First-principles data

V2Be (I4/mcm) was studied in r²SCAN, where its maximum magnetic moment on an individual atom equals 0.90 μ_B, its net magnetization equals 0.00 T, its abs(P(E_F)) equals 0.00 % and its FM stabilisation energy against the most favourable competing order equals -38.6 meV per magnetic atom. Within r2SCAN+rVV10, GdBrCl (R3m) (remark: the magnetic order is undecided) is found to have a maximum magnetic moment on an individual atom of 7.30 μ_B, a net magnetization of 1.12 T and a FM stabilisation energy against the most favourable competing order of 1 meV per magnetic atom. Within r²SCAN, ZrFe5Ge (Pmma) (remark: the magnetic order is undecided) is found to have a maximum magnetic moment on an individual atom of 2.83 μ_B, a net magnetization of 1.51 T, an abs(P(E_F)) of 43 % and a FM stabilisation energy against the most favourable competing order of 3 meV per magnetic atom. Within r2SCAN+U, Nd₈MnCr₇O₂₄ (P1̄) (remark: 4f moments left out) is found to have a maximum magnetic moment on an individual atom of 3.28 μ_B, a net magnetization of 0.03 T and a FM stabilisation energy against the most favourable competing order of -36 meV per magnetic atom. Within r2SCAN+U, Cu₂CoSiO₄ (Pmn2₁) is found to have a maximum magnetic moment on an individual atom of 2.50 μ_B, a net magnetization of 0.00 T and a FM stabilisation energy against the most favourable competing order of -2 meV per magnetic atom. LiNbCrB₆ (P6₃/mmc) was studied in r²SCAN, where its maximum magnetic moment on an individual atom equals 1.21 μ_B, its net magnetization equals 0.00 T, its abs(P(E_F)) equals 0.00 % and its FM stabilisation energy against the most favourable competing order equals -40 meV per magnetic atom. MnFe₅B₃ (I4/mcm) was studied in r²SCAN, where its maximum magnetic moment on an individual atom equals 2.96 μ_B, its net magnetization equals 1.64 T, its abs(P(E_F)) equals 62 % and its FM stabilisation energy against the most favourable competing order equals 74 meV per magnetic atom. CaNi7O14 (P-3) was studied in r2SCAN+U+rVV10, where its maximum magnetic moment on an individual atom equals 1.59 μ_B, its net magnetization equals 0.00 T and its FM stabilisation energy against the most favourable competing order equals -2 meV per magnetic atom. KFeO2 (P31c) was studied in r²SCAN, where its maximum magnetic moment on an individual atom equals 3.52 μ_B, its net magnetization equals 0.00 T and its FM stabilisation energy against the most favourable competing order equals -396 meV per magnetic atom. Measurements on KFeO2 (Pbca) find an ordered moment of 3.91 μB (for Fe). MgMnTe2 (P-4m2) was studied in HSE, where its maximum magnetic moment on an individual atom equals 4.52 μ_B, its net magnetization equals 0.00 T and its FM stabilisation energy against the most favourable competing order equals -30 meV per magnetic atom. Within r²SCAN, ZrMnPt₆ (P4/mmm) is found to have a maximum magnetic moment on an individual atom of 4.20 μ_B, a net magnetization of 0.46 T, an abs(P(E_F)) of 2 % and a FM stabilisation energy against the most favourable competing order of 6 meV per magnetic atom. Within r²SCAN, K2Co4AsTe3 (Amm2) is found to have a maximum magnetic moment on an individual atom of 1.93 μ_B, a net magnetization of 0.00 T, an abs(P(E_F)) of 0.00 % and a FM stabilisation energy against the most favourable competing order of -13 meV per magnetic atom. Within r²SCAN, Fe₈Al (I4/mmm) is found to have a maximum magnetic moment on an individual atom of 2.77 μ_B, a net magnetization of 2.24 T, an abs(P(E_F)) of 47 % and a FM stabilisation energy against the most favourable competing order of 218 meV per magnetic atom. Within r²SCAN, Li₂NiN (P3̄m1) is found to have a maximum magnetic moment on an individual atom of 0.48 μ_B, a net magnetization of 0.00 T, an abs(P(E_F)) of 0.00 % and a FM stabilisation energy against the most favourable competing order of -21 meV per magnetic atom. Within r2SCAN+U, LaMnHfO₅ (P31m) is found to have a maximum magnetic moment on an individual atom of 3.34 μ_B, a net magnetization of 0.00 T and a FM stabilisation energy against the most favourable competing order of -4 meV per magnetic atom. Within r²SCAN, Ti₆MnGe (Pmna) is found to have a maximum magnetic moment on an individual atom of 3.22 μ_B, a net magnetization of 0.00 T, an abs(P(E_F)) of 0.00 % and a FM stabilisation energy against the most favourable competing order of -8 meV per magnetic atom.